HgCd$_{2}$SSe$_{2}$ (Imm2, No. 44)
functional: DFT (PBEsol)
remark: without LO-TO splitting
ω$_{max}$(Γ): 251 1/cm

Sr$_{3}$TiNb$_{4}$O$_{15}$ (Pc, No. 7)
functional: r2SCAN meta-GGA
optical dielectric constant calculated with r2SCAN: 4.92

Mg3Pd4Al2 (P-3m1)
functional: r2SCAN meta-GGA
ΔE$_{f}$: -0.7 eV atom⁻¹

orthorhombic LaInO3 (Pnma), on the r2SCAN structure
functional: G₀W₀@r2SCAN, plus r2SCAN's shift by spin-orbit coupling
theoretical bandgap energy: 4.7 eV

YCrB4 (Pbam), no spin
functional: r2SCAN meta-GGA
volume: 10 Å³ per atom
measured: YCrB4 (Pbam): volume = 9.87 Å³/atom (diffraction)

Sr2CuZn (R3m), +2.4% uniaxial strain along [11-20]
functional: DFT (PBEsol)
remark: without LO-TO splitting
ω$_{max}$(Γ): 177 1/cm

orthorhombic antiperovskite Sr$_{3}$SiO
functional: HSE06 with spin–orbit coupling
intrinsic conductivity per unit relaxation time (σ/τ) at T = 600 K: 0.0043 ×10¹⁸ per Ω m s
intrinsic conductivity per unit relaxation time (σ/τ) at T = 900 K: 0.085 ×10¹⁸ per Ω m s

CuP$_{4}$Se$_{3}$Cl (P2$_{1}$/c, No. 14)
functional: r2SCAN+rVV10
ΔE$_{hull}$: 17 meV per atom
atomisation energy per atom: 3.32 eV atom⁻¹
crystal density: 3.53 g/cc

Ca$_{2}$MgZnBi$_{4}$ (I$\bar{4}$m2, No. 119)
functional: r2SCAN+rVV10
reflectance at 450 nm: 57 %
reflectance at 550 nm: 43 %
reflectance at 633 nm: 36 %
reflectance at 650 nm: 35 %

SnPtSe4 (Imma)
functional: DFT (PBEsol)
remark: without LO-TO splitting
ω$_{max}$(Γ): 230 1/cm

Tl2SrVCl6 (R-3)
functional: r2SCAN+U+rVV10
magnitude of the Cl quadrupole coupling constant: 10.2 MHz
Cl NQR frequency ν$_{NQR}$ (highest line): 5.11 MHz

LiFe(HPO$_{3}$)$_{2}$ (I$\bar{4}$2d, No. 122)
functional: r2SCAN+U
d$_{NN}$(H–P): 1.40 Å
d$_{NN}$(P–O): 1.52 Å
d$_{NN}$(Li–O): 1.96 Å
d$_{NN}$(Fe–O): 1.98 Å

Nb$_{2}$AuC (R$\bar{3}$m, No. 166)
functional: HISS
density of electronic states g(E) within roughly 0.4 eV on either side of the Fermi level: 0.426 states/eV per atom

Y$_{2}$Si$_{9}$B$_{36}$C (Cm, No. 8)
functional: r2SCAN meta-GGA
bulk/shear modulus ratio: 1.14
longitudinal speed of sound: 11.5 km/s
transverse acoustic velocity: 7.29 km/s
average sound speed v$_{avg}$: 8.01 km/s
θ$_{D}$: 1103 K
κ$_{L}$,min: 3.1 W/m·K

CaEuNBr (R3m, No. 160)
functional: HSE06 hybrid DFT
theoretical bandgap energy: 1.5 eV

Hf$_{4}$MnCu (P4/mmm, No. 123)
functional: r2SCAN meta-GGA
energy width ΔE of the hyperbolic window: 0.00 eV
mean imaginary part of the interband dielectric function from 800 to 2500 nm: 42

Ta$_{2}$V$_{3}$Si (P6$_{3}$/mmc, No. 194)
functional: r2SCAN meta-GGA
T$_{c}$ using a Morel–Anderson pseudopotential μ* of 0.10: 12 K
T$_{c}$ using a Morel–Anderson pseudopotential μ* of 0.16: 7.0 K

Hf$_{4}$C$_{2}$SiGe (P$\bar{6}$m2, No. 187)
functional: r2SCAN+D3(BJ)
density of electronic states g(E) within roughly 0.2 eV on either side of the Fermi level: 0.319 states/eV per atom

In$_{5}$PSb$_{4}$ (Imm2, No. 44)
functional: DFT (PBEsol)
min. optical phonon freq. at Γ (imag. as negative): 34.43 1/cm
mean phonon thermal conductivity κ$_{ph}$ at a temperature of 300 K: 7.600 W/m·K
direction-averaged lattice contribution to the thermal conductivity at room temperature with every element isotopically pure: 7.622 W/m·K

KSrPuF$_{6}$ (P$\bar{3}$1c, No. 163)
functional: r2SCAN meta-GGA
net magnetization: 0.33 T

Ge5S4Se (R-3m)
functional: HISS+SOC
remark: doubtful
electron effective mass: 0.11 m_e

amorphous Zr50Ti36Bi14 oxide
functional: r2SCAN+rVV10
remark: a learned potential made the glass
volumetric mass density: 5.55 g/cc

C$_{10}$H$_{6}$Cd$_{2}$Cl$_{4}$CuN$_{4}$O$_{4}$ (C2/c, No. 15)
functional: r2SCAN+rVV10
⟨q$_{Bader}$⟩(Cu): 1.20 e
⟨q$_{Bader}$⟩(Cd): 1.27 e
⟨q$_{Bader}$⟩(C): 0.80 e
⟨q$_{Bader}$⟩(O): -1.22 e
⟨q$_{Bader}$⟩(N): -1.30 e
⟨q$_{Bader}$⟩(H): 0.17 e

Ba$_{2}$Hf$_{7}$O$_{16}$ (R$\bar{3}$, No. 148)
functional: r2SCAN meta-GGA
shear modulus: 90.2 GPa
Young's modulus (Y): 235 GPa
transverse contraction ratio: 0.30
crystal density: 9.14 g/cc
bulk modulus under hydrostatic loading: 196 GPa
A$_{U}$: 0.27